Laboratory data

Researchers measured CsSbSe2 (P21/c, Z = 4, diffraction) and found that its conventional cell volume is 570.4 Å³. Researchers measured LiEu4B3N6 (Im-3m, Z = 2, diffraction) and found that its conventional cell volume is 409.3 Å³. When NdScGe (I4/mmm, Z = 4, single crystal, single-crystal X-ray diffraction) is measured, the conventional cell volume is 294 Å³. Researchers measured InN (hexagonal, P63mc, Z = 2) and found that its conventional cell volume is 61.9 Å³. Researchers measured InAu3 (Pmmn, 8 atoms per cell, diffraction) and found that its conventional cell volume is 143.8 Å³. When Fe3W3C (eta-carbide, Fd-3m, Z = 16) is measured, the conventional cell volume is 1368 Å³. Researchers measured CdI2O6 (P212121, Z = 4, diffraction) and found that its conventional cell volume is 571.1 Å³. Researchers measured TlCoF3 (perovskite, Pm-3m, 5 atoms per cell, cubic or pseudocubic cell) and found that its conventional cell volume is 70.86 Å³. When Mo2H10C3Cl4O5 (P212121, 96 atoms per cell, 100 K, diffraction) is measured, the conventional cell volume is 1353 Å³. When Au5Cd8 (I-43m, Z = 4) is measured, the conventional cell volume is 1009 Å³. When BaZnSb2 (SrZnBi2 type, I4/mmm, Z = 4, single crystal, X-ray diffraction) is measured, the conventional cell volume is 484.4 Å³. Researchers measured GdCo5 (CaCu5 type, P6/mmm, Z = 1) and found that its conventional cell volume is 85.01 Å³. When CsClO3 (R3m, hexagonal axes, 15 atoms per cell) is measured, the conventional cell volume is 295 Å³. When B6H7O6 (P21/c, 76 atoms per cell, 293 K, diffraction) is measured, the conventional cell volume is 570.7 Å³. Researchers measured PuPt3 (Pm-3m, Z = 1, diffraction) and found that its conventional cell volume is 69.27 Å³. Researchers measured La(FeSb3)4 (Im-3, Z = 2, polycrystal, powder X-ray diffraction) and found that its conventional cell volume is 765.6 Å³. Researchers measured SrV2Ni2O8 (I41cd, 104 atoms per cell, diffraction) and found that its conventional cell volume is 1231 Å³. When P3Pb5ClO12 (P63/m, 42 atoms per cell, diffraction) is measured, the conventional cell volume is 636 Å³. Researchers measured Mn3RhSi (P213, Z = 4) and found that its conventional cell volume is 268.3 Å³. When ZrTe (NiAs type, P63/mmc, Z = 2) is measured, the conventional cell volume is 89.95 Å³. When SiC (2H, P63mc, Z = 2) is measured, the conventional cell volume is 41.45 Å³. Researchers measured CaMgSiO4 (Pnma, 28 atoms per cell, diffraction) and found that its conventional cell volume is 342.7 Å³. When WFe2 (C14, P63/mmc, Z = 4) is measured, the conventional cell volume is 149.5 Å³. Researchers measured TiFe (Pm-3m, Z = 1) and found that its conventional cell volume is 26.43 Å³. Researchers measured Cs (Im-3m, 2 atoms per cell, 5 K, diffraction) and found that its conventional cell volume is 220.9 Å³. Researchers measured SnSe2 (P-3m1, Z = 1, diffraction) and found that its conventional cell volume is 77.18 Å³. Researchers measured Ti2Cd (I4/mmm, 6 atoms per cell, diffraction) and found that its conventional cell volume is 110.2 Å³. Researchers measured GdAsTe (Pnma, Z = 4, 153 K) and found that its conventional cell volume is 303.8 Å³. Researchers measured Mn3AuN (perovskite, Pm-3m, 5 atoms per cell) and found that its conventional cell volume is 65.11 Å³. Researchers measured Th (fcc, Fm-3m, 4 atoms per cell, 298 K) and found that its conventional cell volume is 131.4 Å³. When Sm2SO2 (P-3m1, Z = 1, diffraction) is measured, the conventional cell volume is 88.18 Å³. Researchers measured Pr3Tl (Pm-3m, Z = 1, diffraction) and found that its conventional cell volume is 119.5 Å³.